DFT results

NbCr4Ni3O12 (No. 1) by r2SCAN+U → volume per atom 10.0 Å³/atom
BiNa2CsBr6 (No. 146), +2.4% biaxial strain in the (0001) plane by PBEsol → lowest Γ-point phonon frequency excluding acoustic modes (imaginary reported as negative) 29.19 cm-1, ε∞ (isotropic average) 3.421, zero-frequency electronic refractive index (directional average) 1.850, optical birefringence (extraordinary minus ordinary) -0.018
ZnCdS2 (No. 122) by r²SCAN → piezoelectric stress coefficient e33 maximized over crystal orientation 0.28 C/m², maximum longitudinal piezoelectric strain constant 3.9 pC/N, maximum shear piezoelectric response d_shear 7.0 pC/N, magnitude of the hydrostatic piezoelectric strain constant 0.0 pC/N, max. longitudinal piezo voltage constant g 47.8 mV m/N, max. coupling kt² 0.8 %
CaBa2B2S6 (No. 12) by r²SCAN → second-order elastic constant C46 4.4 GPa
neptunium(III) bromide (NpBr3) (No. 176) by r2SCAN+U → average QTAIM charge of Np 2.01 e, average QTAIM charge of Br -0.67 e
Gd2Co2Al (Immm) by r²SCAN → modulus of rigidity (G) 31 GPa, Young's modulus of elasticity 82 GPa
stannous selenide (SnSe) (No. 139), (110)-oriented surface, 6.0 Å film by mBEEF → surface electron affinity (EA) 3.94 eV; vs experiment: SnSe (orthorhombic (GeS-type, Pnma)): surface electron affinity 4.03 eV ((100) face, photoemission plus optical absorption)
InGa2TeSe2 (P3m1), +3.6% biaxial strain in the (0001) plane by rVV10 (remark: doubtful: the gap is so narrow that the bands may be crossed or inverted) → computed band gap Eg 0.10 eV
Co2RuGa4 (I4/mmm) by r²SCAN → EFG Vzz (Co) 1.95 ×10²¹ V/m², asymmetry parameter of the electric field gradient at Co 0.74, size of the Co NMR quadrupolar coupling CQ 19.8 MHz, highest NQR transition frequency for Co 4.00 MHz, EFG Vzz (Ru) -0.93 ×10²¹ V/m², asymmetry parameter of the electric field gradient at Ru 0.00
Sr2H3Br (No. 164), on the lattice of Ba2H3Br by SOGGA → εs 20.7
BaAu2S4O16 (No. 12) by r²SCAN → εs 5.5
P4/nmm SnO(001) on I-42m Cu2ZnSiTe4(001) by r2SCAN+rVV10 → W_sep 0.364 J m⁻², shortest film–substrate distance 2.54 Å, dipole-induced potential shift at the interface -0.581 eV
TaInS2 (P-6m2), -1.2% uniaxial strain along [0001] by r²SCAN → basal-plane ρλ 19.08 10⁻¹⁶ Ω m², ρ0λ along c 39.05 10⁻¹⁶ Ω m², strain energy 1.275 meV per atom, uniaxial tensile stress (negative in compression) -1.707 GPa
NpBi3Rb3S8 (No. 166), 237Np Mössbauer spectrum by r2SCAN+rVV10 → δIS (Np, rel. to NpAl2) -5 mm/s
ZnIrTi4 (No. 123) by MS0 → computed band gap Eg 0.00 eV
LaYMg6 (P-6m2) by r²SCAN → volume per atom 26.2 Å³/atom
Cu2GeO3 (No. 12), temperature: 300 by r²SCAN → lattice thermal conductivity along the c axis at 300 K (BTE, r2SCAN) 7.10 W/(m K)
B2 YAu (Pm-3m), (100) surface, ending in half a plane of Au over Y by r²SCAN → change in distance of the outermost Au atoms from the slab midplane on relaxation -0.27 Å
Ge7Si5C4 (P1) by v2-sregTM → DOS within ~0.4 eV of EF 0.148 states/eV per atom
ZnAg2Pt5 (No. 139) by r²SCAN → Pt 5d orbital occupancy per atom 9.1, EF-referenced center of mass of the occupied Pt 5d partial DOS -3.10 eV, Ag 4d orbital occupancy per atom 9.8, EF-referenced center of mass of the occupied Ag 4d partial DOS -4.43 eV, Zn 3d orbital occupancy per atom 10, EF-referenced center of mass of the occupied Zn 3d partial DOS -7.18 eV
Rh2(SO4)3 (R-3), neutral O vacancy, site 18f at 0.1 0.53 0.37, O-rich by r²SCAN → ΔEf 2.35 eV
Al2GaN3 (No. 36) by r²SCAN → crystallographic density Dx 4.28 g/cc, energy above the convex hull of competing phases 2 meV per atom, cohesion energy 5.37 eV per atom
diboron trioxide-I by r²SCAN → ordinary refractive index 1.646, refractive index for polarisation parallel to the c-axis 1.628; vs experiment: refractive index 1.653 (B2O3-I (trigonal), single crystal, at 589 nm, in the basal plane, immersion), refractive index 1.632 (B2O3-I (trigonal), single crystal, at 589 nm, along c, immersion)
rock-salt columbium carbide (No. 225), substitutional Pt on the Nb site (PtNb), 1 in 27 by LDA → DOS within ~0.4 eV of EF 0.393 states/eV per atom
SnPbAg2Cl6 (No. 146) by HSE06 → lowest Γ-point phonon frequency excluding acoustic modes (imaginary reported as negative) 28.93 cm-1
PuUK2O6 (No. 225) by r2SCAN+U → computed band gap Eg 1.57 eV
Sr2BiGaS5 (Cmc21) by r²SCAN → Eg (r2SCAN, no SOC) 1.80 eV
CdMgSe2 (No. 160) by PBEsol (remark: without LO-TO splitting) → highest-frequency Γ mode without LO–TO splitting 277 cm-1
Al2Ir2Ge (No. 164) by PBEsol → bulk modulus K 194 GPa
CoNi2O4 spinel (No. 227) by HSE06 → maximum absolute local magnetic moment on Co (atomic-sphere integration) 2.95 Bohr magnetons, maximum absolute local magnetic moment on Ni (atomic-sphere integration) 1.44 Bohr magnetons, maximum absolute local magnetic moment on O (atomic-sphere integration) 0.20 Bohr magnetons
NpBr3Cl (No. 51) by r2SCAN+rVV10 → net magnetization 0.00 Bohr magnetons per atom
WNb6Ta (No. 123) by r²SCAN → reflectance at 450 nm 55 %, reflectance at 550 nm 53 %, reflectance at 633 nm 54 %, reflectance at 650 nm 55 %